Computed values

Nd2Rh3Pb5 in Cmc21 by r2SCAN => formation energy from the elements -0.5 eV per atom
rhombohedral Mo1 Te2 in R-3m, temperature: 300 by Boltzmann equation in r2SCAN+rVV10 => average lattice thermal conductivity at 300 K from the Boltzmann transport equation with r2SCAN 17.77 W/(m·K), lowest directional κ_L at 300 K (r2SCAN, phonon BTE) 1.20 W/(m·K), lattice thermal conductivity anisotropy ratio κ_max/κ_min at 300 K (BTE, r2SCAN) 21.71, mean fractional phonon linewidth at T = 300 K from r²SCAN Boltzmann transport calculations 0.40 %, ratio of coherence conductivity κ_c to total lattice thermal conductivity κ_L at 300 K (BTE with the r2SCAN functional) 0.16 %; vs experiment: Mo1 Te2 (P63/mmc): thermal conductivity 2.5 W/(m K) (single crystal, along c, 300 K, TDTR)
Rh5ZnAl4 in P4/mmm by r2SCAN => mean Rh Bader volume 20.3 Å3, mean Zn Bader volume 10.6 Å3, mean Al Bader volume 4.9 Å3
calcite-type InBO3 in R-3c, Si on B's site by r2SCAN with HSE06 band edges => N_unpaired (q = +1) 0.00, N_unpaired (q = 0) 1
a-(In2O3)0.312(Ga2O3)0.312(ZnO)0.375 by r2SCAN+rVV10 (remark: a learned potential made the glass; this method failed its lab check; its conductivities tend to be low) => k_AF (T = 600 K) 0.872 W/(m·K)
ilmenite NiTiO3 in R-3, copper-on-nickel substitution, 25% Cu substitution by WC (remark: not the ground state; doubtful) => net μ_spin per cell 5 μB, highest spin magnetic moment among all atomic sites 1.480 μB
tetragonal Al1 Mn1 N2 in I-42d, double counting: following, bands: r2scan, kelvin: 600 by r2SCAN+DMFT at 600 K, paramagnetic => charge gap of the paramagnetic DMFT solution 0.0 eV
trigonal CaMg2As2(0001) with a cubic cobalt disilicide (111) overlayer by r2SCAN+rVV10 => shortest interatomic distance across the interface 2.45 Å, dipole-induced potential shift at the interface 2.57 eV